First-principles data

Task: estimate the r²SCAN result for Y2Mg3Cu4 (C2/m).
Answer: energy above hull 57 meV/atom, cohesive energy 3.36 eV/atom, states at Fermi level 0.49 per eV per atom, unenhanced Sommerfeld coefficient 10.35 mJ/(mol K²) and density 4.87 g/cm³

Task: estimate the r²SCAN result for Ag5Sn (C2/m, No. 12).
Answer: energy above hull 21 meV/atom, cohesive energy 2.91 eV/atom, states at Fermi level 0.24 per eV per atom, unenhanced Sommerfeld coefficient 3.36 mJ/(mol K²), density 9.98 g/cm³ and formation energy with spin-orbit coupling 0.023 eV/atom

Task: estimate the PBEsol+DMFT result for PtNi3S6 (R3, No. 146).
Answer: electronic heat capacity coefficient γ 12.34 mJ/(mol K²)

Q: What does PBEsol+DMFT give for CoPt2Zn (P4mm, No. 99)?
A: The electronic heat capacity coefficient γ is 56.28 mJ/(mol K²).

Task: estimate the r²SCAN result for Ca2NbWN5 (Cmc21, No. 36).
Answer: vibrational entropy (50 K) 12.6 J/(mol K), vibrational entropy (100 K) 45.0 J/(mol K), vibrational entropy (200 K) 116.1 J/(mol K), vibrational entropy (298 K) 176.4 J/(mol K), vibrational entropy (600 K) 309.6 J/(mol K) and vibrational entropy (1000 K) 417.6 J/(mol K)

Task: estimate the r²SCAN result for Fe4Ir5Ga (P4/mmm).
Answer: energy above hull 14 meV/atom, cohesive energy 5.96 eV/atom, states at Fermi level 0.25 per eV per atom, unenhanced Sommerfeld coefficient 6.0 mJ/(mol K²), density 15.46 g/cm³ and formation energy with spin-orbit coupling -0.231 eV/atom

Task: estimate the r²SCAN result for UPu2S6 (Immm, No. 71).
Answer: energy above hull 9 meV/atom, cohesive energy 5.13 eV/atom, states at Fermi level 0.36 per eV per atom, unenhanced Sommerfeld coefficient 7.65 mJ/(mol K²), density 7.47 g/cm³ and formation energy with spin-orbit coupling -1.835 eV/atom

Q: What does PBEsol+DMFT give for a film, in (100) orientation, of CaFeC (about 12 Å thick (on the ordered crystal's own axes), with Y for the outermost Ca)?
A: The electronic heat capacity coefficient γ is 7.479 mJ/(mol K²).

Q: What does a learned potential, harmonic, on a structure that the potential relaxed and DFT didn't give for Zr5Te4 (I4/m)?
A: The ratio of the lowest phonon gap's upper edge to its lower (1 if there is no gap) by a learned potential is 1, the zero-point energy by a learned potential is 27.3 meV per atom and the vibrational entropy at 298 K by a learned potential is 323.1 J/(mol K).
As measured, Zr5Te4 (I4/m) has a standard entropy of 330 J/(mol K) (298.15 K, adiabatic calorimetry).

Task: estimate the r²SCAN result for Sc3FeRu4 (P4/mmm, No. 123).
Answer: energy above hull 53 meV/atom, cohesive energy 5.62 eV/atom, states at Fermi level 0.73 per eV per atom, unenhanced Sommerfeld coefficient 13.84 mJ/(mol K²) and density 7.98 g/cm³

Task: estimate the a learned potential, harmonic, on a structure that the potential relaxed and DFT didn't result for YTiRuO6 (P2/c).
Answer: ratio of the lowest phonon gap's upper edge to its lower (1 if there is no gap) by a learned potential 1, zero-point energy by a learned potential 70.6 meV per atom and vibrational entropy at 298 K by a learned potential 161.1 J/(mol K)

Q: What does r²SCAN give for Ta6FeAl (Pm-3)?
A: The energy above hull is 66 meV/atom, the cohesive energy is 7.08 eV/atom, the states at Fermi level is 0.72 per eV per atom, the unenhanced Sommerfeld coefficient is 13.52 mJ/(mol K²), the density is 14.37 g/cm³ and the formation energy with spin-orbit coupling is -0.079 eV/atom.

Task: estimate the PBEsol+DMFT result for Fe6Al2GaB6 (C2/m, No. 12).
Answer: electronic heat capacity coefficient γ 80.33 mJ/(mol K²)

Task: estimate the r²SCAN result for Ir2AuGa2 (P4/mbm, No. 127).
Answer: energy above hull 81 meV/atom, cohesive energy 4.94 eV/atom, states at Fermi level 0.41 per eV per atom, unenhanced Sommerfeld coefficient 4.85 mJ/(mol K²), density 15.69 g/cm³ and formation energy with spin-orbit coupling -0.254 eV/atom

Q: What does PBEsol+DMFT give for TiPt3Se6Te2 (P3m1)?
A: The electronic heat capacity coefficient γ is 11.29 mJ/(mol K²).

Task: estimate the PET-OMAD-S (machine-learned potential) result for Ti3Te (Pm-3n, No. 223).
Answer: lowest optical phonon at the zone centre (negative if imaginary) 98.13 cm⁻¹, mean linear thermal expansion coefficient at 300 K 11.92 10⁻⁶/K, mean Grüneisen parameter at 300 K 1.809, heat capacity at constant pressure at 300 K 95.52 J/(mol K) and entropy at 298.15 K 125.20 J/(mol K)